DFT results

Task: estimate the r2SCAN+D3(BJ) result for ZrTi2SeTe5 (P3m1).
Answer: heat of formation -1.0 eV per atom

Task: estimate the PBEsol result for Al4Ge (I4/m).
Answer: lowest zone-center optical phonon frequency (negative if imaginary) 117.8 1/cm

Task: estimate the r2SCAN result for Cu2La (P6/mmm).
Answer: interband ε_2 at 3 eV 9.4 and interband ε_2 at 5 eV 4.9

Q: What does HSE06 give for substitutional O on the N site paired with substitutional Si on the Ga site in GaN?
A: The metastable (1+/0) defect level above the top of the valence band is 3.04 eV and the metastable (1+/0) defect level below the bottom of the conduction band is 0.15 eV.

Q: What does PBEsol+D3(BJ) give for SrSb4O6Br2 (I4/mmm) (remark: doubtful: it includes the strain energy of another functional's geometry)?
A: The heat of formation is -1.6 eV per atom.

Task: estimate the r2SCAN result for GaInO3 (R-3).
Answer: total (electronic + ionic) dielectric constant 13

Q: What does r2SCAN+rVV10 give for EuCaAsCl (R3m)?
A: The V/N is 27 Å³ per atom.

Task: estimate the HSE06 result for Au2IrSc (P4/mmm).
Answer: computed band gap 0.0 eV

Q: What does r2SCAN+U give for VScNaCl6 (P-31c)?
A: The site-projected magnetic moment of V is 2.49 μ_B.

Task: estimate the r2SCAN result for GaPd2La5 (I4/mcm).
Answer: closest Pd–Pd contact distance 3.00 Å, shortest La–Pd distance 3.11 Å and shortest La–Ga distance 3.38 Å

Q: What does r2SCAN+rVV10 give for dehydroxylated pyrophyllite (Al2Si4O11)?
A: The V/N is 13 Å³ per atom.
In the lab, Al2Si4O11 (P-1) shows a volume of 13.02 Å³/atom (diffraction).

Task: estimate the r2SCAN result for CuSi2P3 (Imm2) (T = 300 K).
Answer: a-axis κ_ph within one 100 nm crystallite 16 W/m-K, grain-interior phonon thermal conductivity parallel to b at 100 nm grain size 7.4 W/m-K and lattice thermal conductivity κ_L of an individual 100 nm crystallite along the c axis 7.5 W/m-K

Task: estimate the r2SCAN+SOC result for substitutional Bi on the Cu site in infinite-layer CuSrO2 (P4/mmm) (1 of 8 replaced).
Answer: substitution energy E_sub 0.8 eV

Q: What does PBEsol give for Ba11C2N10 (P42nm)?
A: The heat of formation is -0.6 eV per atom.

Q: What does r2SCAN+rVV10 give for a film of P63/mcm Hf5Ge3(0001) on P63mc AlN(10-10)?
A: The shortest interfacial contact distance is 2.17 Å and the interface dipole barrier is -0.160 eV.

Task: estimate the r2SCAN result for ordered MgSi0.5Sn0.5 (I4/mmm).
Answer: resistivity–mean free path product in the basal plane 7.552 10⁻¹⁶ Ω m² and out-of-plane (c-axis) ρλ product 11.44 10⁻¹⁶ Ω m²

Task: estimate the r2SCAN result for CaLiPO4 (P31c).
Answer: incompressibility 46 GPa

Q: What does r2SCAN + SOC give for electrons in Mg3Ta2O8 (C2/c) (remark: The electrons are so heavy that they may hop rather than move in bands, which the calculation assumes)?
A: The S at carrier concentration 1e+18 cm⁻³ and T = 300 K is -766 μV K⁻¹, the S at carrier concentration 1e+19 cm⁻³ and T = 300 K is -568 μV K⁻¹, the S at carrier concentration 1e+20 cm⁻³ and T = 300 K is -369 μV K⁻¹ and the S at carrier concentration 1e+21 cm⁻³ and T = 300 K is -171 μV K⁻¹.

Q: What does r2SCAN give for Au5Y4Ca (P4/mmm)?
A: The spectral width of the indefinite-permittivity range is 0.00 eV and the avg. Im ε_inter for λ from 800 to 2500 nm is 29.

Q: What does HSE06 give for Mg3Cu4TeO8 (C2/m)?
A: The computed E_g^SOC is 1.69 eV, the volumetric mass density is 5.05 g/cm3 and the formation energy with respect to competing phases is 44 meV per atom.

Q: What does r2SCAN give for SnIn3Mg (P21/c)?
A: The ⟨V_Bader⟩(Mg) is 8.1 Å3, the ⟨V_Bader⟩(In) is 28.7 Å3 and the ⟨V_Bader⟩(Sn) is 34.1 Å3.

Task: estimate the r2SCAN result for Rh4CrMo (Amm2).
Answer: largest spin magnetic moment in an atom-centered sphere 2.62 μ_B

Task: estimate the HSE06 result for HfFeCl6 (C2/c).
Answer: computed bandgap in the monolayer limit 3.63 eV

Task: estimate the HSE06 result for TcBeZn6Hg10O18 (P1).
Answer: computed minimum direct band gap 2.20 eV

Q: What does r2SCAN+rVV10 give for a disordered solid solution of ZrSe2.25S0.75 (P21/m)?
A: The mixing enthalpy ΔH_mix is 7.2 meV per atom, the interaction parameter Ω is 0.051 eV per shared site, the volumetric mass density is 5.20 g/cm3 and the excess volume relative to Vegard's law is 0.5 %.

Q: What does HSE06 give for substitutional F on the O site paired with substitutional Zr on the In site in c-In2O3?
A: The net spin moment at charge +2 is 0 μ_B.

Task: estimate the r2SCAN result for PdTaF6 (Fm-3m) (at 6 GPa).
Answer: V/N 18 Å³ per atom

Task: estimate the r2SCAN result for thortveitite-type In2Ge2O7 (remark: has imaginary modes).
Answer: electronic dielectric constant 3.59, refractive index 1.89, optical birefringence 0.062, R (below E_g) 0.095, electronic contribution to the polarizability 15.8 Å³ per formula unit and highest longitudinal-optic (LO) polar mode frequency 1062 1/cm

Q: What does r2SCAN+rVV10 give for a film of P-31m CaSb2O6(10-11) on P63mc ZnO(10-10)?
A: The ideal work of separation is 1.24 J/m², the shortest interfacial contact distance is 1.97 Å and the interface dipole barrier is 0.47 eV.

Task: estimate the r2SCAN + SOC result for conduction-band electrons in RbZnH2Se2O6Br (P2/c).
Answer: S at carrier concentration 1e+18 cm⁻³ and T = 600 K -650 μV K⁻¹, S at carrier concentration 1e+19 cm⁻³ and T = 600 K -452 μV K⁻¹, S at carrier concentration 1e+20 cm⁻³ and T = 600 K -264 μV K⁻¹ and S at carrier concentration 1e+21 cm⁻³ and T = 600 K -115 μV K⁻¹

Q: What does HSE06 give for CsKLaBiS4 (P2/m)?
A: The V/N is 30 Å³ per atom.

Task: estimate the r2SCAN0 result for WO3 (P4/nmm).
Answer: V/N 14 Å³ per atom
In the lab, WO3 (P4/nmm) shows a volume of 13.83 Å³/atom (diffraction).